Calculated properties

DFT-r2SCAN gives VZn5 (Cmmm) a Fermi-level DOS projected onto V 3d orbitals (per eV per V atom) of 0.96 and a Fermi-level DOS projected onto Zn 3d orbitals (per eV per Zn atom) of 0.007. r2SCAN+SOC gives CuCdAlTe3 (Cm) (remark: The undoped crystal's own electrons and holes change the coefficient by 10 μV/K or more up to 10¹⁸ per cm³ at 900 K, and the second set's often at heavier doping and lower temperature too. Those values hang on the gap, and on giving electrons and holes the same relaxation time. r2SCAN usually makes a gap too narrow. HSE06 gives these bands a gap of 1.36 eV) an intrinsic Seebeck coefficient at 600 K with DOS scattering of -738 μV K⁻¹ and an intrinsic Seebeck coefficient at 900 K with DOS scattering of -481 μV K⁻¹. HSE06+SOC predicts that free holes in wurtzite aluminium arsenide has a Seebeck coefficient S at T = 600 K and doping concentration 1e+18 cm⁻³ of 566 μV K⁻¹, a Seebeck coefficient S at T = 600 K and doping concentration 1e+19 cm⁻³ of 371 μV K⁻¹, a Seebeck coefficient S at T = 600 K and doping concentration 1e+20 cm⁻³ of 195 μV K⁻¹ and a Seebeck coefficient S at T = 600 K and doping concentration 1e+21 cm⁻³ of 76 μV K⁻¹. r2SCAN+U+rVV10 predicts that ScCoKCl6 (#5) has a K 3p PDOS per atom integrated over occupied states of 6.0, a band center ε_3p − E_VBM of occupied K states of -11.33 eV, a Co 3d PDOS per atom integrated over occupied states of 7.2, a band center ε_3d − E_VBM of occupied Co states of -2.67 eV, a Sc 3d PDOS per atom integrated over occupied states of 1.5 and a Cl 3p PDOS per atom integrated over occupied states of 5.6. r2SCAN with HSE06 band edges gives hydrogen in an interstitial position (H_i) in ordered BeSnAs1.5P0.5 (#5) (in the growth environment that most promotes this defect) a charge-state +1 formation energy (EF at the VB maximum) of 1.16 eV, a charge-state 0 formation energy (EF at the VB maximum) of 2.31 eV and a charge-state -1 formation energy (EF at the VB maximum) of 2.90 eV. DFT-HSE06 predicts that Zn2Au2Pd (#166) (-1.5% (0001) biaxial strain) has a min. optical phonon freq. at Γ (imag. as negative) of 100.2 cm-1. r2SCAN+U predicts that NiCu2K2F6 (#12) has an energy above the convex hull of 209 meV atom⁻¹ and a mass per unit volume of 3.88 g/cm3. revTPSS gives FeAl (P213) a theoretical bandgap of 0.00 eV. As measured, FeAl (Pm-3m) has a band gap of 0 eV (metallic, no gap). DFT-r2SCAN predicts that Sn2Al3NiY3 (#189) has an avg. Bader charge (Y) of 1.56 e, an avg. Bader charge (Ni) of -1.94 e, an avg. Bader charge (Al) of 0.38 e and an avg. Bader charge (Sn) of -1.93 e. DFT-r2SCAN predicts that the (001) surface of Sr3SeTe2 (Immm) (20.6 Å film) has a CBM depth below vacuum of 2.71 eV. r2SCAN with the coupling to phonons gives Al3Mg (#221) (spin-orbit: if heavy) a r2SCAN electronic specific heat coefficient γ, including any spin-orbit correction of 4.48 mJ/(mol K²). r2SCAN+rVV10 gives BaAgAuSe2 (Cmme) a Se 4p PDOS per atom integrated over occupied states of 5.1 and a band center ε_4p − E_VBM of occupied Se states of -3.03 eV. DFT-r2SCAN predicts that InY2Na3O6 (#12) has an atomic volume of 13.3 Å³/atom. DFT-HSE06 gives DyAs (Fm-3m) (remark: 4f levels left out) a theoretical bandgap of 0.00 eV. DFT-PBEsol gives B2 CoTi (shear strain of +2.25% between the [001] and [110] directions) a min. optical phonon freq. at Γ (imag. as negative) of 230.6 cm-1. WC gives Bi2AcLi2Na (#164) (with the lattice vectors of NaLi2AcSb2) a theoretical bandgap of 0.18 eV. DFT-HSE06 predicts that Al2PSb (R3m) has a theoretical bandgap of 1.11 eV. DFT-HSE06 predicts that TeSe2O6 (#146) has a theoretical Eg (1L) of 2.79 eV. DFT-r2SCAN gives GaMg5La6 (#65) a shear modulus μ of 21.1 GPa, an elastic modulus (E) of 53.2 GPa, a negative ratio of transverse to axial strain of 0.26, a mass per unit volume of 4.64 g/cm3, a K of 36.6 GPa and a universal anisotropy factor AU of 2.5. DFT-r2SCAN gives AlCoCuSe4 (#91) a ΔEf of -0.54 eV per atom. DFT-r2SCAN predicts that Ga3Zn4AgBa2 (#115) has an avg. Bader charge (Ba) of 1.23 e, an avg. Bader charge (Ag) of -0.43 e, an avg. Bader charge (Zn) of -0.18 e and an avg. Bader charge (Ga) of -0.43 e. r2SCAN+rVV10 predicts that C2/m Ni3Sn4(001) on P6/mmm NdGa2(0001), fit 2 has an interfacial work of separation of 2.46 J/m2, a minimum interfacial distance of 2.63 Å and a contact potential difference (CPD) of 0.773 eV. DFT-r2SCAN gives Ti2FeIr (P4/mmm) an elastic constant C11 of 298 GPa, an elastic constant C12 of 120 GPa, an elastic constant C13 of 131 GPa, an elastic constant C33 of 321 GPa, an elastic constant C44 of 91.4 GPa and an elastic constant C66 of 77.8 GPa. PBEsol0 predicts that Bi2Ba2O5 (#14) has a theoretical direct band gap of 3.642 eV and a median of the energy distribution of optical transitions of 8.134 eV.